BiCl5Hg4Se2 (space group P21/c) by HSE06 -> computed bandgap energy 3.06 eV; vs lab value: band gap 2.53 eV (powder, diffuse reflectance)
vacancy-ordered double perovskite rubidium hexabromotellurate (space group Fm-3m), r2SCAN+rVV10 optimized structure by r2SCANh -> computed bandgap energy 2.48 eV; vs lab value: optical gap 2.07 eV (powder, UV-visible absorption edge)
RbSn3As3 (rubidium tin arsenide) (space group Pnma) by an optimally tuned hybrid with spin-orbit coupling -> computed bandgap energy 0.99 eV
BaCd2O3 (space group P-3m1), on the lattice of SrCd2O3 by N12-SX -> computed bandgap energy 2.43 eV
La3SnC (space group I4mm) by HSE06 -> computed bandgap energy 0.00 eV
Cs6HgS4 (cesium mercury sulfide) (space group P63mc) by r2SCAN+rVV10 -> computed bandgap energy 2.01 eV
Cl2Cs4O (space group C2/m) by HSE06 -> computed bandgap energy 2.89 eV
BiLu12O28Sb3 (space group C2/m) by r2SCANh -> computed bandgap energy 3.38 eV
AlAsHNa (space group P63mc), ε_[11-20] = +1%, uniaxial by DD-PBE0 -> computed bandgap energy 2.92 eV
As2O9S2 (space group P21/c) by HSE06 -> computed bandgap energy 5.95 eV
intermetallic BaCaZn (space group I4mm) by HSE06 -> computed bandgap energy 0.00 eV
ordered Ca3BiAs0.5P0.5 (space group P21/c) by HSE06 -> computed bandgap energy 1.37 eV
rock-salt HgS (space group Fm-3m) by r2SCAN+rVV10 -> computed bandgap energy 0.00 eV; vs lab value: HgS (trigonal): band gap 2.0 eV (approximate value)
Br4Cl2Cs2Th (space group C2/m) by HSE06 -> computed bandgap energy 5.38 eV
ordered Ag2Si0.5Ge0.5S3 (space group P1) by DD-PBE0 -> computed bandgap energy 1.75 eV
ilmenite-type ZnSnO3 (space group R-3), +1% uniaxial strain along [0001], other dimensions held by PBE0@PBE -> computed bandgap energy 3.99 eV; vs lab value: unstrained ZnSnO3 (R-3): optical gap 3.7 eV (at an unstated temperature, by optical absorption)